First-principles data

Calculations on Lu5In3 (P63/mcm) with DFT (PBE) yield a length of lattice vector a of 8.877 angstrom and a cell length c of 6.393 angstrom. With DFT (r2SCAN), we obtain for Pd substituting for Au (next to 10 Au and 2 Ni) in NiAu7 (Fm-3m) (1 in 28) a length of lattice vector a of 8.102 angstrom, a mean distance between the dopant and its 12 nearest neighbours of 2.844 angstrom and a change in average atomic volume of -0.563 %. Calculations on Hg2SO4 (P2/c) with vdW-DF3-opt2 yield a length of lattice vector a of 6.313 angstrom, a unit cell dimension b of 4.445 angstrom, a cell length c of 8.471 angstrom and a unit cell parameter beta of 92.37 deg. In experiments on it, a = 6.28, b = 4.427, c = 8.367 Å (X-ray diffraction, on the paper's own axes). With DFT (PBEsol), we obtain for orthorhombic Al2W3O12 a length of lattice vector a of 12.676 angstrom, a unit cell dimension b of 9.092 angstrom and a cell length c of 9.182 angstrom. With rev-vdW-DF2, we obtain for SbSBr (Pnma) a length of lattice vector a of 8.266 angstrom, a unit cell dimension b of 3.959 angstrom and a cell length c of 9.814 angstrom. When SbSBr (Pnma) is measured, a = 8.2, b = 3.95, c = 9.7 Å (diffraction, on the paper's own axes). Calculations on Cs2RbTl3I6 (C2/m) (-3.6% biaxial strain in the (001) plane) with hybrid DFT (HSE06) yield a length of lattice vector a of 8.742 angstrom, a unit cell dimension b of 15.13 angstrom, a cell length c of 9.384 angstrom, a ρ of 4.857 g/cc, a mean nearest-neighbor separation of 3.598 angstrom and a shortest Cs–X distance (X in the first shell) of 3.799 angstrom. Calculations on chalcopyrite CuGaTe2 (I-42d) with vdW-DF2 yield a length of lattice vector a of 6.309 angstrom and a cell length c of 12.610 angstrom. Experiment gives it a = 6 Å (chalcopyrite, 300 K). With hybrid DFT (HSE06), we obtain for Li2BeSnSe4 (I-4) a length of lattice vector a of 5.843 angstrom, a cell length c of 10.74 angstrom, a ρ of 4.144 g/cc, a mean nearest-neighbor separation of 2.356 angstrom, a shortest Sn–X distance (X in the first shell) of 2.539 angstrom and a longest Sn–X distance (X = first-shell neighbor) of 2.539 angstrom. With DFT (r2SCAN), we obtain for Sc4ZrO (C2/c) a length of lattice vector a of 14.33 angstrom, a unit cell dimension b of 5.696 angstrom, a cell length c of 6.076 angstrom, a ρ of 3.982 g/cc, a mean nearest-neighbor separation of 2.389 angstrom and an interaxial angle β in the conventional cell of 105.1 deg. With DFT (r2SCAN), we obtain for MgCd2HgS4 (P3m1) a length of lattice vector a of 4.138 angstrom, a cell length c of 13.43 angstrom, a ρ of 4.821 g/cc and a mean nearest-neighbor separation of 2.514 angstrom. With DFT (r2SCAN), we obtain for Mn2FeSi3 (Cmmm) a length of lattice vector a of 4.925 angstrom, a unit cell dimension b of 8.378 angstrom, a cell length c of 3.931 angstrom, a ρ of 5.118 g/cc, a mean nearest-neighbor separation of 2.417 angstrom and an average nearest-neighbor distance around Si (CN = 6) of 2.426 angstrom. With hybrid DFT (HSE06), we obtain for ZnIn4P4Se (R3m) (+1.6% biaxial strain parallel to (0001)) a length of lattice vector a of 4.220 angstrom, a cell length c of 50.27 angstrom, a ρ of 4.675 g/cc, a mean nearest-neighbor separation of 2.521 angstrom, a shortest Zn–X distance (X in the first shell) of 2.337 angstrom and a longest Zn–X distance (X = first-shell neighbor) of 2.580 angstrom. With DFT (r2SCAN), we obtain for Nb4N5 (I4/m) (+1.6% biaxial strain parallel to (001)) a length of lattice vector a of 6.993 angstrom, a cell length c of 4.245 angstrom, a ρ of 7.065 g/cc, a mean nearest-neighbor separation of 2.114 angstrom, a shortest Nb–X distance (X in the first shell) of 2.097 angstrom and a longest Nb–X distance (X = first-shell neighbor) of 2.269 angstrom. Measurements on unstrained Nb4N5 (I4/m) find a = 6.853, c = 4.27 Å (powder). Calculations on the Ag_Zr defect in rocksalt ZrC (substituted fraction x = 1/16) with DFT (r2SCAN) yield a length of lattice vector a of 4.712 angstrom, a mean distance between the dopant and its 6 nearest neighbours of 2.442 angstrom and a change in average atomic volume of 0.006 %. With DFT (r2SCAN), we obtain for CsAcTeSe (R3m) a length of lattice vector a of 4.737 angstrom, a cell length c of 26.43 angstrom, a ρ of 5.495 g/cc and a mean nearest-neighbor separation of 3.352 angstrom. With r2SCAN+D3(BJ), we obtain for WVS3Te (P3m1) a length of lattice vector a of 3.278 angstrom, a cell length c of 12.48 angstrom, a ρ of 6.555 g/cc and a mean nearest-neighbor separation of 2.443 angstrom. With r2SCAN+D3(BJ), we obtain for Hf2S2SeTe (Cm) a length of lattice vector a of 14.00 angstrom, a unit cell dimension b of 3.740 angstrom, a cell length c of 6.449 angstrom, a ρ of 6.824 g/cc, a mean nearest-neighbor separation of 2.606 angstrom and an interaxial angle β in the conventional cell of 115.2 deg. Calculations on Ca2ZrSnS6 (P21/c) (-0.8% biaxial strain parallel to (001)) with DFT (r2SCAN) yield a length of lattice vector a of 6.532 angstrom, a unit cell dimension b of 6.979 angstrom, a cell length c of 11.61 angstrom, a ρ of 3.636 g/cc, a mean nearest-neighbor separation of 2.596 angstrom and a shortest Zr–X distance (X in the first shell) of 2.536 angstrom. With rVV10, we obtain for ZrS3 (P21/m) a length of lattice vector a of 5.187 angstrom, a unit cell dimension b of 3.674 angstrom, a cell length c of 9.044 angstrom and a unit cell parameter beta of 96.86 deg. Experimentally, it has a = 5.12, b = 3.62, c = 8.98 Å (powder X-ray diffraction, on the paper's own axes). With DFT (r2SCAN), we obtain for Au3Cu4Si (P4/mmm) (under an applied pressure of 9 GPa) (remark: doubtful) a length of lattice vector a of 2.792 angstrom, a cell length c of 13.70 angstrom, a shortest Cu–X distance (X in the first shell) of 2.446 angstrom and a longest Cu–X distance (X = first-shell neighbor) of 2.890 angstrom. With DFT (PBE), we obtain for Ce3Al (P63/mmc) a length of lattice vector a of 6.702 angstrom and a cell length c of 5.337 angstrom. In experiments on Ce3Al (P63/mmc), a = 7.04 Å (Ni3Sn type, low-temperature form). Calculations on Sc5AgS8 (F-43m) (-1% biaxial strain parallel to (111)) with hybrid DFT (HSE06) yield a length of lattice vector a of 10.70 angstrom, a ρ of 3.193 g/cc, a mean nearest-neighbor separation of 2.491 angstrom, a shortest Sc–X distance (X in the first shell) of 2.459 angstrom, a longest Sc–X distance (X = first-shell neighbor) of 2.659 angstrom and an out-of-plane strain normal to (111) of 0.949 %. With DFT (r2SCAN), we obtain for Al substituting for In in La4RhIn (C2/c) (1 in 4) a length of lattice vector a of 9.011 angstrom, a unit cell dimension b of 14.55 angstrom, a cell length c of 6.251 angstrom, a mean distance between the dopant and its 10 nearest neighbours of 3.445 angstrom and a change in average atomic volume of -1.012 %. With DFT (r2SCAN), we obtain for kesterite Ag2ZnSiSe4 a length of lattice vector a of 5.979 angstrom, a cell length c of 10.80 angstrom, a ρ of 5.378 g/cc, a mean nearest-neighbor separation of 2.404 angstrom and an average nearest-neighbor distance around Se (CN = 4) of 2.517 angstrom. With DFT (r2SCAN), we obtain for the As_Te defect in chalcopyrite AgAlTe2 (substituted fraction x = 1/16) a length of lattice vector a of 6.353 angstrom, a cell length c of 12.00 angstrom, a mean distance between the dopant and its 4 nearest neighbours of 2.501 angstrom and a change in average atomic volume of -1.527 %. Calculations on Rb2LiTiCl6 (P-3m1) with hybrid DFT (HSE06) yield a length of lattice vector a of 7.168 angstrom, a cell length c of 6.069 angstrom, a ρ of 2.696 g/cc and a mean nearest-neighbor separation of 2.665 angstrom. With r2SCAN+rVV10, we obtain for hexagonal BN (uniaxial strain ∥ [1-100]: +0.75%) a length of lattice vector a of 2.514 angstrom, a ρ of 2.319 g/cc, a mean nearest-neighbor separation of 1.446 angstrom, a shortest B–X distance (X in the first shell) of 1.446 angstrom, a longest B–X distance (X = first-shell neighbor) of 1.452 angstrom and a mean lateral strain ε_lat of -0.086 %. As measured, unstrained BN (graphite-like, P63/mmc) has a density of 2.25 g/cm³ (crystal specific gravity). As measured, unstrained BN (hexagonal (h-BN), P63/mmc) has a = 2.504, c = 6.66 Å. With hybrid DFT (HSE06), we obtain for BeAl2Te4 (I-4) a length of lattice vector a of 5.860 angstrom, a cell length c of 11.77 angstrom, a ρ of 4.711 g/cc, a mean nearest-neighbor separation of 2.517 angstrom and an average nearest-neighbor distance around Al (CN = 4) of 2.632 angstrom. Calculations on Re substituting for Bi (site 1 of 2) in SrBi2O4 (C2/m) (1 in 8) with r2SCAN+rVV10 yield a length of lattice vector a of 19.20 angstrom, a unit cell dimension b of 4.221 angstrom, a cell length c of 6.227 angstrom, a mean distance between the dopant and its 4 nearest neighbours of 1.916 angstrom and a change in average atomic volume of 0.428 %. With DFT (PBEsol), we obtain for Fe6SiGe (P4/mmm) (spins ferromagnetic) a length of lattice vector a of 3.945 angstrom, a cell length c of 5.595 angstrom, a ρ of 8.309 g/cc and a mean nearest-neighbor separation of 2.410 angstrom. With DFT (r2SCAN), we obtain for Ba2AuIn4Ge3 (P-4m2) a length of lattice vector a of 4.972 angstrom and a cell length c of 10.90 angstrom. With rev-vdW-DF2, we obtain for RbBa2P5O15 (Pc) a length of lattice vector a of 8.709 angstrom, a unit cell dimension b of 7.322 angstrom, a cell length c of 13.891 angstrom and a unit cell parameter beta of 128.46 deg.